huntite CaMg₃(CO₃)₄ by DFT (r2SCAN) → ordinary refractive index 1.679, refractive index for light polarized along the c axis 1.511; vs experimental value: refractive index 1.6218 (huntite, at 589 nm, in the basal plane, natural sample with minor Sr), refractive index 1.615 (huntite, at 589 nm, along c)
HgGa₄As₄Se (R3m), temperature: 300, mass of: Hg, mass: 69.7 by Boltzmann equation in r2SCAN, with Hg's mass set to 69.7 → average lattice thermal conductivity at room temperature (BTE, r2SCAN) with the atomic mass of one element changed 4.63 W/m·K, largest principal value of the r2SCAN BTE lattice thermal conductivity tensor at room temperature with the mass of one element artificially altered 5.87 W/m·K, r2SCAN BTE phonon thermal conductivity κ_ph in the direction of poorest heat conduction at room temperature, with one element assigned a different mass 2.15 W/m·K, ratio of maximum to minimum directional lattice thermal conductivity at room temperature from the Boltzmann transport equation with r2SCAN and an altered atomic mass for one element 2.73, isotopically pure average lattice thermal conductivity at room temperature (r2SCAN, BTE, one element's mass changed) 4.69 W/m·K, mean fractional linewidth ⟨Γ/ω⟩ at room temperature from the phonon BTE (r2SCAN, one element assigned a different mass) 2.37 %
Ti₆Rh₇Ga₁₆ (Fm3̄m) by DFT (r2SCAN) → theoretical energy gap 0.00 eV
Sr₂YCu₃O₆ (P4/mmm) by hybrid DFT (HSE06) → maximum absolute site-projected moment within Cu spheres 0.68 μ_B
BaSr (Pm-3m) by MS1 → mean atomic volume 62.4 Å3/atom
Ag4Au3Zn (C2/m) by DFT (r2SCAN) → d_NN(Ag–Zn) 2.79 Å, Ag–Ag nearest-neighbor distance 2.85 Å, Au–Au nearest-neighbor distance 2.85 Å, d_NN(Au–Zn) 2.86 Å
TmBi₂O₄Br (P4/mmm) by r2SCAN+SOC → intrinsic electrical conductivity divided by the relaxation time at 900 K 0.00022 ×10¹⁸ per Ω m s
ordered ZnTe₀.₄S₀.₂Se₀.₄ (P1), P1 ordering, 39% unlike pairs by DFT (PBEsol) → ΔH_f -0.57 eV atom⁻¹
NaBr(100) on CsPbF₃(100) by r2SCAN+rVV10 with HSE06 band edges → VBM of NaBr relative to CsPbF₃ -1.32 eV, CBM of NaBr relative to CsPbF₃ 1.25 eV
Tl₂U₃Te₆ (C2/m) by r2SCAN+rVV10 → DOS at the Fermi level 0.46 per eV per atom
Na₂MoO₂Se₂ (C2/c) by DFT (PBEsol) → average distance from the Se site to its first coordination shell 2.352 Å
NiTi4S8 (C2/m) by DFT (r2SCAN) → mean atomic volume 17.6 Å3/atom
Cs2TiBr4F2 (C2/m) by r2SCAN+SOC → spin splitting ΔE_VB 0.00 meV, linear-in-k valence-band spin-splitting parameter 0.00 eV Å, spin splitting Δ_CB 0.00 meV, k-linear conduction-band spin-splitting coefficient 0.00 eV Å
LiY₂Ir (Fm3̄m) by DFT (r2SCAN) → reflectivity at 450 nm 32 %, reflectivity at 550 nm 35 %, reflectivity at 633 nm 43 %, reflectivity at 650 nm 44 %
CsO₂ (cesium superoxide) (C2/m) by DFT (r2SCAN) → mean atomic volume 23.5 Å3/atom; vs experimental value: CsO2 (I4/mmm): volume 24.55 Å³/atom (diffraction)
UCo₂Ge₂ (I4/mmm) by DFT (r2SCAN) → ε_2^inter(0.5 eV) 23, ε_2^inter(0.75 eV) 28, ε_2^inter(1 eV) 27, ε_2^inter(1.25 eV) 21, ε_2^inter(1.5 eV) 19, ε_2^inter(2 eV) 16
PtTe₅ (P2/m) by r2SCAN+rVV10 → mean Bader atomic volume of platinum 21.3 Å³, mean Bader atomic volume of tellurium 30.7 Å³
ordered Cd₀.₂Zn₀.₈S₀.₄Te₀.₆ (Cm) by SOGGA → mean atomic volume 24.9 Å3/atom
Cu₅Ge (R32) by DFT (r2SCAN) → principal plasma energy ratio ħω_p,mid/ħω_p,max 0.98, α_sol (flat surface) 25 %, visible light transmission (VLT) at 10 nm film thickness 28 %, negative of the ratio of the real to the imaginary part of the permittivity at 633 nm 1.14, spectral reflectance at 633 nm 74 %, polarization-dependent reflectance difference (633 nm) 3 points
NaHg₂O₂Cl (P6₂22) by DFT (r2SCAN) → m_e* in the ab plane 0.48 m0, m_e* along c 1.2 m0
BaB₂Se₄ (Cccm), vacancy on the boron sublattice by r2SCAN+rVV10 with HSE06 band edges → trap level E_t − E_v (-/2-) 1.67 eV, trap depth E_c − E_t (-/2-) 0.87 eV, trap level E_t − E_v (2-/3-) 2.07 eV, trap depth E_c − E_t (2-/3-) 0.47 eV
Rb₃Ho₃PaS₈ (R3̄m) by hybrid DFT (HSE06) (remark: 4f levels left out) → theoretical E_g (direct) 1.85 eV
Co₃Ni₂ (P4/mmm) by r2SCAN+SOC → μ₀M_spin 1.53 T; vs experimental value: Ni0.4Co0.6 (alloy, fcc, Fm-3m): saturation magnetisation 1.4 T
ordered HgSe₀.₂₅Te₀.₇₅ (I4̄2m) by Stillinger-Weber (force field) → elastic stiffness constant C44 18.61 GPa, Poisson's ratio (Voigt–Reuss–Hill average) 0.346, longitudinal sound velocity v_l (polycrystalline) 2.822 km s⁻¹, shear sound speed (polycrystalline) 1.371 km s⁻¹, Θ_D (elastic) 144.1 K